First-principles data

gallium(II) telluride (R3m, #160), lattice parameters set to GaSe values by HSE06+D3(BJ) → theoretical smallest direct gap 2.870 eV [experiment: GaTe (P63/mmc): smallest direct gap = 1.45 eV (film, optical transmission)]
hafnia (Pca2₁, #29), +3.6% shear, axes [100] and [010] by r2SCAN+rVV10 → theoretical smallest direct gap 5.093 eV [experiment: unstrained HfO2 (monoclinic, P21/c): smallest direct gap = 5.61 eV (powder, 300 K, diffuse reflectance)]
CdGePSb (I2₁2₁2₁, #24), lattice parameters set to CdGePAs values by GGA-PBEsol → theoretical smallest direct gap 0.252 eV
Ga₂BP₃ (Cmc2₁, #36), [010] axis strained uniaxially by +0.75% by HSE → theoretical smallest direct gap 2.201 eV
boron nitride (F-43m, #216), [111] axis strained uniaxially by +2.4% by LDA → theoretical smallest direct gap 8.151 eV [experiment: BN (hexagonal (layered), P63/mmc): smallest direct gap = 6.42 eV (film, 300 K, photocurrent excitation spectroscopy)]
Sn₂NiRuTa₂ (I-42d, #122) by GGA-PBEsol → theoretical smallest direct gap 0.614 eV
indium(III) oxide (Cmc2₁, #36), +3% equibiaxial strain in (001) by HSEsol → theoretical smallest direct gap 2.451 eV [experiment: unstrained In2O3 (cubic, Ia-3): band gap = 2.8 eV]
YCsS₂ (P6₃/mmc, #194) by GGA-PBEsol → theoretical smallest direct gap 2.648 eV